Computed values

r2SCAN+U run on manganese(II) tetrafluoroborate (Mn(BF4)2) (Pnma, No. 62) finished: cell volume per atom = 11.5 Å³/atom [experiment: volume = 11.58 Å³/atom (diffraction)]
r2SCAN+rVV10 run on NbTeSe (P-3m1) finished: G = 21 GPa, Young's modulus (Y) = 54 GPa
PET-OMat-S (machine-learned potential) run on Ag2CuIn (I4/mmm, No. 139), lattice parameters set to Pd2CuIn values finished: min. optical phonon freq. at Γ (imag. as negative) = 117.7 cm⁻¹
DFT-r2SCAN run on tantalum nitride (TaN) (I4_1md, No. 109) finished: avg. Bader vol. (Ta) = 11.6 Å^3, avg. Bader vol. (N) = 10.0 Å^3